We ran DFT-r2SCAN on Zr2PdC (space group Cmcm) and found that its bulk resistivity times mean free path along the axis where the product is largest is 33.1 ×10⁻¹⁶ Ω m². When C<sub>10</sub>H<sub>13</sub>NaO<sub>9</sub> (space group P-1) is calculated with r2SCAN+rVV10, the electron band mass is 32.00 m_e. We ran r2SCAN+rVV10 on an OsAs<sub>2</sub>(101) [Pnnm]/AuI(001) [P4<sub>2</sub>/ncm] stack and found that its W<sub>sep</sub> is 0.39 J/m2, its shortest interfacial contact distance is 3.14 Å and its interface dipole is 0.57 eV. When Ti4VN (space group Cmc21) is calculated with r2SCAN + SOC, the magnetocrystalline anisotropy constant is 0.032 MJ/m³, the magnetocrystalline anisotropy energy is 0.017 meV per magnetic atom and the spin magnetization is 0.14 T. When melt-quenched amorphous Ti<sub>30.8</sub>Al<sub>3</sub>O<sub>66.2</sub> is calculated with r2SCAN+rVV10 (remark: a learned potential made the glass), the Cahill minimum lattice thermal conductivity at 300 K is 1.3 W m-1 K-1, the high-temperature minimum thermal conductivity (Cahill model) is 1.6 W m-1 K-1, the longitudinal speed of sound is 6.69 km s⁻¹ and the shear-wave velocity V<sub>S</sub> is 3.61 km s⁻¹. When R-3m KLaO2(10-14) on C2/c ZrMo2O8(001) is calculated with r2SCAN+rVV10, the W<sub>sep</sub> is 0.96 J/m2, the shortest interfacial contact distance is 1.79 Å and the interface dipole is -2.28 eV. We ran r2SCAN+rVV10 and r2SCAN on GaGeAsS (space group P3m1) and found that its C<sub>11</sub> is 126 GPa, its C<sub>12</sub> is 28.3 GPa, its C<sub>13</sub> is 13.6 GPa, its C<sub>33</sub> is 27.0 GPa, its C<sub>44</sub> is 10.5 GPa and its C<sub>14</sub> is -6.0 GPa. We ran r2SCAN+U on Mn2FeSbO6 (space group P21/c) and found that its magnetic moment is 0.00 μB per atom. As measured, Mn2FeSbO6 (ilmenite-type, Fe/Sb disordered, R-3) has a saturation moment per atom of 0.435 μB (ceramic, 10 K, SQUID magnetometry). When CdO<sub>2</sub>S<sub>2</sub>Sr<sub>2</sub>Zn (space group P3m1) is calculated with DFT (LDA), the formation energy per atom is -2.03 eV/atom. When a scandium-on-copper antisite in Cu<sub>2</sub>GaO<sub>4</sub>Sc (space group P-3m1) (at the defect's most favorable μ limit) is calculated with r2SCAN with HSE06 band edges (remark: further charges may be stable), the defect formation energy E^f for a mid-gap Fermi level is 4.39 eV. We ran DFT-r2SCAN on Ca<sub>3</sub>Ga<sub>2</sub>Mg (space group P4/mmm) and found that its magnitude of the Ga quadrupole coupling constant is 5.55 MHz and its highest NQR transition frequency for Ga is 2.77 MHz. We ran PBEsol+D3(BJ) on the ordered Cd<sub>0.8</sub>Hg<sub>0.2</sub>O(001) surface (space group I4/m) (slab thickness = 7.1 Å) (remark: doubtful) and found that its WF is 5.08 eV. We ran DFT-HSE06 on Cd<sub>2</sub>Cs<sub>2</sub>PbSe<sub>4</sub> (space group C2/m) and found that its volume per atom is 33.7 Å3/atom. We ran DFT-r2SCAN on diffusion of interstitial tungsten in zincblende BN (doubly positive) (remark: this method missed its lab check) and found that its migration energy E<sub>m</sub> for 3D transport is 2.13 eV. We ran DFT-r2SCAN on Hf3Pb on amorphous ZrO2 (remark: a learned potential made the glass; this method failed a lab check: effective work function on HfO₂) and found that its effective work function is 3.73 eV. When HoLi<sub>4</sub>Se<sub>8</sub>Sm<sub>3</sub> (space group R-3m) is calculated with DFT-r2SCAN, the energy above hull (E<sub>hull</sub>) is 2 meV atom⁻¹ and the density is 5.54 g/cm³. When melt-quenched amorphous Zr<sub>21.8</sub>Si<sub>7.6</sub>Hf<sub>5.2</sub>O<sub>58.3</sub>N<sub>7.2</sub> is calculated with DFT-r2SCAN (remark: a learned potential made the glass), the low-frequency dielectric constant is 18.694. When diffusion of interstitial boron in ordered crystalline GaInO<sub>4</sub>Zn (space group P2/m) (triply positive) is calculated with DFT-r2SCAN, the migration barrier along [0 1 0] is 1.33 eV, the E<sub>m</sub> in the (0 0 1) plane (upper bound) is 1.60 eV and the upper bound on the 3D migration barrier is 4.15 eV. When MnNi<sub>3</sub>Pt<sub>4</sub> (space group I4/mmm) is calculated with PET-OMat-S (machine-learned potential), the lowest optical phonon frequency at Γ (imaginary shown as negative) is 76.30 cm⁻¹. We ran r2SCAN+rVV10 on Fd-3m MgAl2O4(111) on P2/c GdTaO4(001) and found that its W<sub>sep</sub> is 2.65 J/m2, its shortest interfacial contact distance is 1.73 Å and its interface dipole is -2.37 eV. When ScBa2TaO6 (space group Amm2) is calculated with DFT-PBEsol (remark: doubtful), the mean clamped-ion dielectric constant is 5.129 and the long-wavelength index of refraction (isotropic average) is 2.265. When MnO<sub>8</sub>Pd<sub>2</sub>Zn<sub>2</sub> (space group C2/m) (temperature: 300 K) is calculated with DFT-r2SCAN, the phonon frequency below which 50% of the heat is carried for a grain size of 100 nm is 79 cm⁻¹ and the phonon frequency below which 90% of the heat is carried for a grain size of 100 nm is 230 cm⁻¹. When FeIn<sub>5</sub>Zr (space group P4/mmm) is calculated with DFT-r2SCAN, the per-atom electron population of the occupied Zr(4d) states is 3.3, the mean energy of the filled zirconium 4d states measured from the Fermi level is -2.29 eV, the per-atom electron population of the occupied Fe(3d) states is 6.8, the mean energy of the filled iron 3d states measured from the Fermi level is -2.56 eV, the per-atom electron population of the occupied In(5s) states is 1.1 and the mean energy of the filled indium 5s states measured from the Fermi level is -6.22 eV. We ran DFT-r2SCAN on GdO<sub>4</sub>Ta (space group I4<sub>1</sub>/a) and found that its maximum sphere-projected spin moment is 6.89 μB.